1. orthorhombic Ba$_{2}$Rh$_{5}$Ge$_{4}$ (Fmmm): r²SCAN electric field gradient V$_{zz}$ at Ba 13.0 ×10²¹ V/m², electric field gradient asymmetry η at the barium nucleus 0.86, modulus of the barium nuclear quadrupole coupling e²Qq/h 74.4 MHz, highest nuclear quadrupole resonance frequency of barium 41.5 MHz, electric field gradient V$_{zz}$ at Ge -8.73 ×10²¹ V/m², electric field gradient asymmetry η at the germanium nucleus 0.55
2. Zr5Ga3 (P63/mcm): r²SCAN Zr RMS displacement per axis at 298 K 0.079 Å, Ga RMS displacement per axis at 298 K 0.085 Å
3. orthorhombic Sr$_{5}$SiSb$_{2}$ (Pnma): r2SCAN+rVV10 NN Sr–Si separation 3.07 Å, NN Sr–Sb separation 3.41 Å
4. rhombohedral BaCu$_{2}$In (R$\bar{3}$m): optB88-vdW electronic DOS in a window of about ±0.2 eV centered on the Fermi energy 0.605 states/eV per atom, Fermi-surface average of v$_{F}$ 5.015 10⁵ m/s
5. 3R-MoTe$_{2}$ (R3m), Te interstitial: r2SCAN+rVV10 with HSE06 band edges (remark: further charges may be stable) 0–0 transition energy for electron capture starting from charge state +2 1.06 eV, lattice relaxation energy for electron capture by the +2 charge state 0.27 eV, mean phonon energy of the q → q − 1 electron-capture transition with q = +2 10 meV, lower bound on the HR factor for electron capture at charge +2 25.9, classical electron capture barrier ΔE$_{b}$ (initial charge +2) 0.58 eV, luminescence peak if a centre of charge +2 captures an electron radiatively 0.79 eV
6. Mn5B3 (I4/mcm): r²SCAN mean linear thermal expansivity at 1000 K 12.9 10⁻⁶/K, mean linear thermal expansivity at 1300 K 13.2 10⁻⁶/K
7. rhombohedral CdTe (R3m): PBEsol (remark: doubtful) average high-frequency dielectric constant 8.906, directionally averaged long-wavelength refractive index 2.984 [measured: CdTe (F-43m): electronic permittivity 7.21, refractive index 2.6 (approximate)]
8. monoclinic Ag$_{2}$CuGaF$_{6}$ (P2$_{1}$/c): r²SCAN electric field gradient V$_{zz}$ at Ag -2.76 ×10²¹ V/m², electric field gradient asymmetry η at the silver nucleus 0.91, electric field gradient V$_{zz}$ at Cu 1.61 ×10²¹ V/m², electric field gradient asymmetry η at the copper nucleus 0.30, modulus of the copper nuclear quadrupole coupling e²Qq/h 8.57 MHz, highest nuclear quadrupole resonance frequency of copper 4.35 MHz
9. tetragonal PbCdSn$_{2}$Sb$_{4}$ (I$\bar{4}$), +1.6% biaxial strain parallel to (001), zero out-of-plane strain: PBEsol lowest zone-center optical phonon frequency (negative if imaginary) 24.29 1/cm
10. SrCu2Ge (P63/mmc): r²SCAN ε$_{2}$^inter(3 eV) 7.7, ε$_{2}$^inter(5 eV) 5.3
11. YPt3Sn (I4mm): r²SCAN orbital-resolved DOS at E$_{F}$ for Y 4d (eV⁻¹ per Y atom) 0.47, orbital-resolved DOS at E$_{F}$ for Pt 5d (eV⁻¹ per Pt atom) 0.30, orbital-resolved DOS at E$_{F}$ for Sn 5s (eV⁻¹ per Sn atom) 0.058, orbital-resolved DOS at E$_{F}$ for Sn 5p (eV⁻¹ per Sn atom) 0.46
12. triclinic AuSeO$_{3}$ (P$\bar{1}$): r2SCAN+rVV10 shifted to the HSE06 gap calculated onset–gap separation (E$_{onset}$ − E$_{gap}$) 0.40 eV, direct absorption onset at α = 10 μm⁻¹ 2.93 eV, absorption coefficient at 589 nm from direct transitions 4.8 per μm, ideal solar cell efficiency for a 0.5 μm thick absorber with direct absorption only 19.9 %